{"compound": "MgScAlTe₄", "space_group": "I4̄, no. 82", "system": "+1% uniaxial deformation along [110]", "method": "WC", "theoretical minimum direct band gap [eV]": 1.613}
{"compound": "MnNi9Zn2", "space_group": "P4/mmm", "method": "r2SCAN", "Mn 3d PDOS per atom integrated over occupied states": 5.7, "Mn 3d-band center vs. EF (occupied states) [eV]": -2.59, "Ni 3d PDOS per atom integrated over occupied states": 8.9, "Ni 3d-band center vs. EF (occupied states) [eV]": -1.95, "Zn 3d PDOS per atom integrated over occupied states": 10, "Zn 3d-band center vs. EF (occupied states) [eV]": -7.28}
{"compound": "LaAsO₃", "space_group": "P2₁/m, no. 11", "system": "CB electrons", "method": "r²SCAN+SOC", "Seebeck coefficient at 600 K and a carrier concentration of 1e+18 cm⁻³ [μV K⁻¹]": -678, "Seebeck coefficient at 600 K and a carrier concentration of 1e+19 cm⁻³ [μV K⁻¹]": -480, "Seebeck coefficient at 600 K and a carrier concentration of 1e+20 cm⁻³ [μV K⁻¹]": -286, "Seebeck coefficient at 600 K and a carrier concentration of 1e+21 cm⁻³ [μV K⁻¹]": -118}
{"compound": "BaMg9Al2", "space_group": "I41/amd", "method": "r2SCAN", "average partial charge on barium by Bader partitioning [e]": 1.09, "average partial charge on magnesium by Bader partitioning [e]": 0.80, "average partial charge on aluminum by Bader partitioning [e]": -3.99}
{"compound": "Ni₅AgZn₆", "space_group": "Cmmm, no. 65", "method": "r2SCAN", "resistivity × MFP, worst axis [×10⁻¹⁶ Ω m²]": 13.9}
{"compound": "C₁₂H₆O₄·2H₂O", "space_group": "P1̄, no. 2", "method": "r²SCAN+rVV10", "enthalpy of formation [eV atom⁻¹]": -0.35}
{"compound": "La3CoIn", "space_group": "P1", "method": "r2SCAN", "distance between the nearest lanthanum and cobalt atoms [Å]": 2.23, "distance between the nearest cobalt and indium atoms [Å]": 2.62}
{"compound": "SbPS4", "space_group": "P-1", "system": "interstitial Sb", "method": "DD-RSH-CAM", "remark": "further charges may be stable", "(3+/0) thermodynamic transition level above the valence band edge [eV]": 1.71, "(3+/0) thermodynamic transition level below the conduction band edge [eV]": 1.51, "(0/1-) thermodynamic transition level above the valence band edge [eV]": 1.82, "(0/1-) thermodynamic transition level below the conduction band edge [eV]": 1.39}
{"compound": "GaCmI", "space_group": "P3̄m1, no. 164", "method": "r²SCAN+rVV10", "Cm-site μ_spin magnitude (incl. SO coupling) [μB]": 6.71}
{"compound": "SrPb₂CrCl₈", "space_group": "P2/m, no. 10", "method": "r²SCAN+U+rVV10", "mean energy of the filled chlorine 3p states measured from the valence band edge [eV]": -3.44}
{"compound": "ordered In₀.₇₅Al₀.₂₅As₀.₇₅Sb₀.₂₅", "space_group": "Pmm2, no. 25", "method": "HSE06", "theoretical Eg [eV]": 0.69}
{"compound": "AlB2-type scandium diboride", "lab value": "formation enthalpy = -0.915 eV/atom (298 K)", "method": "AM05", "enthalpy of formation [eV atom⁻¹]": -0.87}
{"compound": "K2SeBr2F4", "space_group": "I4/mmm", "method": "r2SCAN", "E_hull [meV/atom]": 86, "cohesion energy [eV atom⁻¹]": 3.02, "mass density [g/cm^3]": 3.34}
{"compound": "orthorhombic GeS(001) on top of monoclinic Lu₂WO₆(001)", "method": "r²SCAN+rVV10", "work of separation per unit area [J/m²]": 0.77, "shortest interfacial contact distance [Å]": 1.77, "interfacial dipole [eV]": 0.42}
{"compound": "BiCu₃O₂(SeO₃)₂Cl", "space_group": "Pmmn, no. 59", "method": "r²SCAN+U+rVV10", "spin magnetic moment of Cu [μB]": 0.71}
{"compound": "MgMnIr₂", "space_group": "P4/mmm, no. 123", "method": "r2SCAN", "remark": "metallic, and in good metals electrons carry most of the heat", "bulk modulus divided by modulus of rigidity": 1.79, "compressional wave velocity [km s⁻¹]": 4.94, "transverse sound velocity [km s⁻¹]": 2.80, "average elastic wave velocity vm [km s⁻¹]": 3.11, "ΘD [K]": 383, "minimum lattice contribution to the thermal conductivity [W/(m·K)]": 1.0}
{"compound": "Pb₃STeSe", "space_group": "C2/m, no. 12", "system": "+2.4% equibiaxial strain in (100)", "method": "r2SCAN", "remark": "doubtful", "hole effective mass (harmonic mean over directions) [mₑ]": 0.159}
{"compound": "Na₃Ce₂AcTe₆", "space_group": "C2/m, no. 12", "method": "r²SCAN+rVV10", "E_hull [meV/atom]": 2, "cohesion energy [eV atom⁻¹]": 4.17, "mass density [g/cm^3]": 5.39, "ΔEf with SOC [eV atom⁻¹]": -1.587}
{"compound": "Bi₂HfS₅", "space_group": "Pnma, no. 62", "method": "HSE06", "theoretical Eg [eV]": 1.76}
{"compound": "Sr2FeO4", "space_group": "I4/mmm", "method": "r2SCAN", "mass density [g/cm^3]": 5.37, "energy relative to competing phases [meV/atom]": -22, "cohesion energy [eV atom⁻¹]": 5.33, "total density of states (TDOS) at EF [per eV per atom]": 0.11}
{"compound": "NaAsSe₂", "space_group": "Pbca, no. 61", "system": "structure relaxed with r2SCAN+rVV10", "lab value": "NaAsSe2 (gamma, monoclinic Pc): band gap = 1.87 eV (powder, 300 K, diffuse reflectance)", "method": "G₀W₀@r²SCAN, plus r²SCAN's shift by spin-orbit coupling", "theoretical Eg [eV]": 1.98}
{"compound": "ordered AgAl₀.₅In₀.₅Se₀.₅S₁.₅", "space_group": "P1, no. 1", "method": "PBEsol", "speed of sound (longitudinal, polycrystalline) [km s⁻¹]": 4.280, "shear sound speed (polycrystalline) [km s⁻¹]": 1.916, "Debye temperature ΘD from the average sound velocity [K]": 226.2}
{"compound": "Ni₁₀ZnP₃", "space_group": "P3̄m1, no. 164", "method": "r2SCAN", "σ_abs/V for a small spherical nanoparticle in water at λ = 400–700 nm [μm²/μm³]": 19, "σ_abs/V for a small spherical nanoparticle in water at λ = 700–1350 nm [μm²/μm³]": 4.5}
{"compound": "LaYTe₃", "space_group": "Cmcm, no. 63", "method": "r²SCAN+rVV10", "average partial charge on lanthanum by Bader partitioning [e]": 1.75, "average partial charge on yttrium by Bader partitioning [e]": 1.85, "average partial charge on tellurium by Bader partitioning [e]": -1.20}